When La2IrAuGa (space group P21/m) is calculated with r²SCAN, the bare Drude plasma energy is 3.03 eV, the minimum unscreened ħω_p over polarizations is 2.57 eV, the lowest plasmon energy ħω_pl is 12.79 eV, the fraction of incident sunlight absorbed by an opaque specimen is 43 %, the VLT (10 nm film) is 27 % and the spectral extent of optical hyperbolicity is 0.00 eV.
When Li3Y2PuTe6 (space group C2/m) is calculated with r²SCAN+rVV10, the formation energy relative to the convex hull is 2 meV atom⁻¹, the cohesive energy is 4.15 eV/atom, the D_calc is 5.80 g/cc and the E_form (SOC) is -1.447 eV/atom.
When ThNBr (space group P4/nmm) ((001) in-plane biaxial strain of -0.5%) is calculated with r²SCAN, the strain perpendicular to the (001) plane is 1.689 %.
When Na2ZnO2 (space group P21/c) is calculated with r²SCAN, the magnetic moment per atom is 0.00 μ_B/atom.
We ran r²SCAN+rVV10 on FrIn3I8 (space group P-3m1) and found that its EFG tensor eigenvalue Vzz for Fr is -12.6 ×10²¹ V/m² and its francium electric field gradient (EFG) asymmetry parameter is 0.00.
We ran HSE on GaCrF4 (space group C2/c) and found that its calculated smallest direct band-gap energy Eg,dir is 2.65 eV.
When holes in BaYCuSeS2 (space group Cmcm) is calculated with r²SCAN with spin–orbit coupling, the maximum PF/τ at 300 K with a Seebeck coefficient of at least 100 μV/K in magnitude is 8.5 ×10¹⁰ W/(m K² s).
When FrBr2 (space group I4/mmm) is calculated with r²SCAN+rVV10, the mean force-constant self-term for Fr is 27 N/m and the mean force-constant self-term for Br is 44 N/m.
We ran r²SCAN on NdAu3Al7 (space group R-3c) and found that its absorptive part of the interband relative permittivity at 3 eV is 22 and its absorptive part of the interband relative permittivity at 5 eV is 7.0.
When CuBr(100) (F-43m)/ZnSe(100) (F-43m), fit 2 is calculated with r²SCAN+rVV10, the interfacial work of separation is 1.37 J/m², the min. cross-interface atomic distance is 2.32 Å and the potential step due to the interface dipole is -0.17 eV.
As measured, CaO (Fm-3m) has a volume of 13.94 Å³/atom (298 K, diffraction). When CaO (space group P63/mmc) is calculated with PET-OMAD-S (machine-learned potential), the atomic volume is 16.1 Å3/atom.
We ran r²SCAN on Sc3Hf (space group Imm2) and found that its DOS at EF with SOC is 0.97 per eV per atom and its E_coh with spin-orbit coupling is 4.48 eV/atom.
When Sr4Mn3O10 (space group Cmce) is calculated with r²SCAN+U, the pressure coefficient dω/dp of the highest optical phonon is 9.6 cm-1/GPa, the mode Grüneisen parameter γ(ω_max) is 1.31, the minimum Grüneisen coefficient of vibrational modes with wavenumbers of at least 50 cm-1 is 0.4 and the bulk modulus (K) is 115 GPa.
When Ra2CuGe2O7 (space group P-421m) is calculated with r²SCAN+U, the EFG tensor eigenvalue Vzz for Ra is -27.1 ×10²¹ V/m², the radium electric field gradient (EFG) asymmetry parameter is 0.58, the EFG tensor eigenvalue Vzz for Cu is -19.6 ×10²¹ V/m², the copper electric field gradient (EFG) asymmetry parameter is 0.00, the unsigned quadrupole coupling constant (QCC) of Cu is 104 MHz and the frequency of the uppermost Cu NQR line is 52.2 MHz.
We ran r²SCAN on La2Pd4SbAs3 (space group P-4m2) and found that its mean atoms-in-molecules (AIM) charge on La is 1.64 e, its mean atoms-in-molecules (AIM) charge on Pd is -0.51 e, its mean atoms-in-molecules (AIM) charge on Sb is 0.09 e and its mean atoms-in-molecules (AIM) charge on As is -0.44 e.
When CsBC4N4 (space group I41/a) is calculated with r²SCAN, the effective mass of electrons is 15.00 m0.